Simulation summary

| Crystal | Space group | Case | Method | Remark | Result | observed |
|---|---|---|---|---|---|---|
| Ru2Al3 | P-3m1 | - | Meep, on r2SCAN | - | photomask dense-line image contrast 99.0 %; mask's best-focus shift between two pitches 6.4 nm | - |
| super-Cmcm InSb | - | Sn substituting for Sb (Sn_Sb) (6-fold site), 1 in 12 | mBEEF | doubtful | density of states within about 0.4 eV of the Fermi energy 0.370 states/eV per atom | - |
| amorphous Si3N4 | - | Pd on Si's site, mean over sites | HSE06 hybrid DFT | this method missed its lab check in oxides; a learned potential made the glass; often inside a band | vertical (Franck–Condon) -2 → -3 transition level above the VBM 4.20 eV; vertical charge transition level below the CBM, charge -2 to -3 0.01 eV | - |
| LaYAl2O6 | P4/mmm | 1 + 1 superlattice | WC | - | energy at which optical absorption first reaches 10 per micrometre 4.593 eV; power reflection coefficient at 589 nm 15.10 %; n at 589 nm 2.271; optical extinction coefficient at a wavelength of 589 nm 0.000; n at 193 nm 2.719; optical extinction coefficient at a wavelength of 193 nm 1.047 | - |
| FeGa3 | P42/mnm | - | rev-vdW-DF2 | - | ΔE_f -0.23 eV per atom | formation enthalpy = -99.2 kJ/mol (powder, 298 K, direct synthesis calorimetry) |
| SrPdPtBi2 | P21/m | - | r2SCAN+rVV10 | - | N_4d(E_F) of Sr in states/(eV·Sr atom) 0.33; N_4d(E_F) of Pd in states/(eV·Pd atom) 0.20; N_5d(E_F) of Pt in states/(eV·Pt atom) 0.37; N_6s(E_F) of Bi in states/(eV·Bi atom) 0.041; N_6p(E_F) of Bi in states/(eV·Bi atom) 0.46 | - |
| Fe5Co6Zn | Immm | - | r2SCAN meta-GGA | - | C44 153 GPa; C55 76.6 GPa; C66 155 GPa | - |
| La2CuAu3 | Pmm2 | - | r2SCAN meta-GGA | - | 5d-projected electron count per La site in the occupied bands 2.2; DOS-weighted average of E − E_F over occupied La 5d states -2.65 eV; 4f-projected electron count per La site in the occupied bands 0.2; DOS-weighted average of E − E_F over occupied La 4f states -2.28 eV; 3d-projected electron count per Cu site in the occupied bands 9.7; DOS-weighted average of E − E_F over occupied Cu 3d states -2.73 eV | - |
| PbSe2 | I4/mcm | - | r2SCAN+rVV10 | - | ΔE_f -0.42 eV per atom | - |
| Cs2SnAsH | P21/m | - | r2SCAN+rVV10 | - | average electron effective mass 0.28 m_e | - |
| CaMnO3(010) on TlCl(100) | - | - | r2SCAN+rVV10 with HSE06 band edges | - | valence band offset ΔE_v (positive if lower in the substrate) -0.54 eV; conduction band offset ΔE_c (positive if lower in the substrate) -0.89 eV | - |
| Hg3BrF | Imm2 | - | r2SCAN + spin-orbit coupling | - | VB spin splitting 5 meV; valence-band spin-splitting strength α_v 0.22 eV Å; CB spin splitting 7 meV | - |
| Mo2Fe3Ge | R-3m | - | r2SCAN meta-GGA | - | G-modulus 111 GPa; modulus of elasticity 283 GPa; Poisson ratio (ν) 0.27; theoretical density 9.07 g/cm³; bulk modulus (K) 206 GPa; universal anisotropy index (5G_V/G_R + K_V/K_R − 6) 0.05 | - |
| Sc3NiAl2C | Fd-3m | - | r2SCAN meta-GGA | - | avg. Bader vol. (Sc) 11.2 Å3; avg. Bader vol. (Ni) 24.5 Å3; avg. Bader vol. (Al) 16.4 Å3; avg. Bader vol. (C) 19.4 Å3 | - |
| Au4Sb | I4/m | - | r2SCAN meta-GGA | - | avg. Bader vol. (Au) 19.0 Å3; avg. Bader vol. (Sb) 19.0 Å3 | - |
| Cs4Sn3PbSb4 | P3m1 | -2.4% biaxial strain in the (10-10) plane, other dimensions held | r2SCANh | - | calculated band-gap energy 0.56 eV | - |
| La8RhIr3Au4 | R-3m | - | r2SCAN meta-GGA | - | unscreened Drude plasma energy 3.31 eV; minimum unscreened plasma energy over polarizations 3.15 eV; lowest plasmon energy ħω_pl 11.12 eV; −ε_1/ε_2 at 633 nm 0.45; solar absorptance of an opaque sample 45 %; fraction of daylight transmitted by a 10-nm-thick film 36 % | - |
| K2SnCl2I4 | C2/m | - | GW (G₀W₀@PBEsol) | - | calculated minimum direct band gap 2.268 eV | - |
| Rb3KH4 | Pm-3m | - | HSE06 hybrid DFT | - | hole effective mass (harmonic mean over directions) 0.916 m_e; Voigt–Reuss–Hill shear modulus 9.32 GPa; polycrystalline Young's modulus (Hill) 22.37 GPa; elastic modulus C11 26.67 GPa; elastic modulus C12 5.34 GPa; elastic modulus C44 8.51 GPa | - |
| Pb(110)/AlSb(110) junction | - | - | r2SCAN+rVV10 | this method failed a lab check: work of separation | work of separation 0.616 J m⁻² | - |
| ScRhIr2B2 | Cmmm | - | r2SCAN meta-GGA | - | Rh–B nearest-neighbor distance 2.15 angstrom; Ir–B nearest-neighbor distance 2.16 angstrom; nearest-neighbour Sc–Sc distance 2.91 angstrom | - |
| SrPd9Pt3 | C2/m | - | r2SCAN meta-GGA | - | avg. Bader vol. (Sr) 17.0 Å3; avg. Bader vol. (Pd) 16.5 Å3; avg. Bader vol. (Pt) 17.5 Å3 | - |
| Mn3Co8Si5 | Pm-3m | - | r2SCAN+DMFT at 600 K with a fixed double counting | - | percentage of magnetic-ion-derived states at the poorer edge of the DMFT gap E_g, reported as 0 if E_g is zero or set by a wide band 0.00 %; average long-lived magnetic moment of the Mn atoms from DMFT 3.27 μ_B | - |
| monazite-type EuPO4 | - | - | revPBE | - | a-axis lattice constant 6.487 angstrom; lattice parameter b 7.086 angstrom; unit cell dimension c 8.232 angstrom; β 125.53 ° | b = 6.864 Å (powder X-ray diffraction, on the paper's own axes) |
| Mg3Ga2Cr12Se24 | I-4m2 | - | r2SCAN meta-GGA | - | distance to the convex hull 2 meV atom⁻¹; cohesion energy 3.69 eV per atom; theoretical density 5.05 g/cm³ | - |
| KAg2RhCl6 | R-3 | - | r2SCAN meta-GGA | - | r2SCAN band gap without spin-orbit coupling 1.90 eV | - |
| PrPt8P2 | C2/m | - | r2SCAN meta-GGA | - | theoretical density 16.18 g/cm³; energy above the lowest-energy combination of other phases -9 meV atom⁻¹; electronic density of states at the Fermi level N(E_F) 0.39 per eV per atom | - |
| Mg2ZnAs2 | Ibam | - | r2SCAN + spin-orbit coupling | - | VB spin splitting 0.00 meV; valence-band spin-splitting strength α_v 0.00 eV Å; CB spin splitting 0.00 meV; linear spin-splitting coefficient of the conduction band 0.00 eV Å | - |
| BiAlTeO6 | Pna21 | - | HSE06 hybrid DFT | - | calculated band-gap energy 4.42 eV | - |
| CuAsO4 | C2/m | - | r2SCAN+rVV10 | - | one-dimensional r.m.s. amplitude of vibration of copper atoms at 298 K 0.080 angstrom; one-dimensional r.m.s. amplitude of vibration of arsenic atoms at 298 K 0.069 angstrom; one-dimensional r.m.s. amplitude of vibration of oxygen atoms at 298 K 0.083 angstrom | - |
| La2GaN3 | C2/c | Cu substituting for La (Cu_La) | the study of a defect (r2SCAN, against HSE06's band edges) | - | energy of formation of the defect with the Fermi energy at the gap centre, in the growth limit that favours it 3.27 eV | - |
| MnFeNb4O12 | P21 | - | r2SCAN+U | - | electric field gradient V_zz at Mn 0.92 ×10²¹ V/m²; asymmetry parameter of the electric field gradient at Mn 0.83; modulus of the manganese nuclear quadrupole coupling e²Qq/h 7.33 MHz; highest zero-field quadrupole resonance frequency of the Mn nuclei 1.99 MHz; electric field gradient V_zz at Fe 19.4 ×10²¹ V/m²; asymmetry parameter of the electric field gradient at Fe 0.21 | - |